Simulation summary

FePd6Cu2 [C2/m] / r²SCAN / magnetisation: 0.46 T / spin polarisation at Fermi level: -42 %
zinc phosphide [Ia$\bar{3}$] / r²SCAN / volume: 18 Å³/atom; vs experiment: Zn3P2 (P42/nmc): volume 18.59 Å³/atom (diffraction)
MnNi$_5$Ga$_4$ [P4/mmm], at 20 GPa / GGA-PBEsol / volume: 11 Å³/atom
Cd$_3$Zn$_2$Se$_2$Te$_3$ [Imm2], +2% biaxial strain in the (010) plane, other dimensions held / HSE / lowest optical phonon at the zone centre (negative if imaginary): 33.62 cm⁻¹
YPdAl$_4$ [Cmcm] / r²SCAN / width of hyperbolic range: 0.00 eV / mean interband ε2 from 800 to 2500 nm: 37
chalcopyrite InAlAs$_2$ / r²SCAN+rVV10 / volume: 25 Å³/atom
La$_2$BiO$_2$(103) (I4/mmm)/HfN(100) (Fm$\bar{3}$m) / r²SCAN+rVV10 / work of separation: 1.63 J/m² / shortest distance across: 2.01 Å / contact potential: 1.30 eV
ammonium pentazolate [Pcca] / r²SCAN+rVV10 / volume: 9 Å³/atom
LuRhAl [Pnma] / r²SCAN / superconducting gap: 0.11 meV / London penetration depth: 63 nm / coherence length: 560 nm / Sommerfeld coefficient with phonon enhancement: 5.3 mJ/(K² mol of formula units) / states of both spins at Fermi level: 0.51 per eV per atom / plasma energy: 3.9 eV
Ba$_2$AuP [Fm$\bar{3}$m], +1.5% biaxial strain in the (111) plane, other dimensions held / r²SCAN / lowest optical phonon at the zone centre (negative if imaginary): 57.91 cm⁻¹ / mean electronic relative permittivity: 14.38 / long-wavelength refractive index (mean over directions): 3.793
Cu$_2$HgZrSe$_2$Te$_2$ [Fmm2] / PET-OMat-S (machine-learned potential) (remark: without LO-TO splitting) / top optical phonon: 247 cm-1
Ba3BiC3H3TeIF6 [P3], no spin / rev-vdW-DF2 / calculated least direct gap: 0.69 eV
Y$_2$FeAl$_4$Ge$_2$ [I4/mmm] / r²SCAN / states at the Fermi level per eV per atom of its element (Y 4d): 0.55 / states at the Fermi level per eV per atom of its element (Fe 3d): 0.72 / states at the Fermi level per eV per atom of its element (Al 3p): 0.20 / states at the Fermi level per eV per atom of its element (Ge 4s): 0.008 / states at the Fermi level per eV per atom of its element (Ge 4p): 0.18
MoIr$_2$Co [Amm2] / vdW-DF2 / net moment: 0.2 μB/atom
GaCrTaO$_6$ [P4$_2$nm] / r²SCAN+U / other spins edge below the valence band top: 0.25 eV / other spins edge above the conduction band bottom: 1.76 eV
La$_3$Rh$_3$Ga$_2$ [Cmcm] / r²SCAN / absorption of a small sphere in water (400 to 700 nm): 15 μm²/μm³ / absorption of a small sphere in water (700 to 1350 nm): 5.3 μm²/μm³
YPt$_2$ZnGa [I$\bar{4}$m2] / r²SCAN / absorption of a small sphere in water (400 to 700 nm): 24 μm²/μm³ / absorption of a small sphere in water (700 to 1350 nm): 4.0 μm²/μm³
Ag$_2$Au$_8$Sn [C2/m] / r²SCAN / unscreened plasma energy of free electrons: 6.32 eV / least unscreened plasma energy over polarisations: 5.85 eV / plasmonic quality −ε1/ε2 at 633 nm: 2.0 / sunlight absorbed by an opaque piece: 22 % / daylight through a 10 nm film: 40 % / width of hyperbolic range: 0.00 eV
CdC4O4·2H2O [P21/c] / r²SCAN+rVV10 / mean Bader basin volume (Cd): 14.9 Å³ / mean Bader basin volume (H): 1.5 Å³ / mean Bader basin volume (C): 7.1 Å³ / mean Bader basin volume (O): 16.2 Å³
BaSrMg$_2$ [Fm$\bar{3}$m], (111) face, Mg-terminated, with Ba beneath / r²SCAN / work function: 2.9 eV
TlC$_3$H$_2$Se [P$\bar{1}$] / HSE06 + spin-orbit coupling / undoped Seebeck coefficient with scattering by density of states (900 K): -576 μV/K
Pt$_5$Zn$_2$Ga [Pbam] / r²SCAN / colour CIELAB (L*): 85 / colour CIELAB (a*): 0.00 / colour CIELAB (b*): 5 / colour CIELAB (C*): 5
brannerite PuTi$_2$O$_6$ / r²SCAN / effective density of valence states at 300 K: 8.4e+19 per cm³ / distance to the next valence band of its spin: 0.26 eV / distance to the valence top of the other spin: 1.53 eV
UZnCsSe3 [Cmcm, orthorhombic] / r²SCAN+rVV10 / field gradient Vzz (Cs): 3.92 ×10²¹ V/m² / field gradient's asymmetry (Cs): 0.75 / quadrupole coupling size (Cs): 0.325 MHz / highest NQR line (Cs): 0.066 MHz / field gradient Vzz (Zn): -4.07 ×10²¹ V/m² / field gradient's asymmetry (Zn): 0.21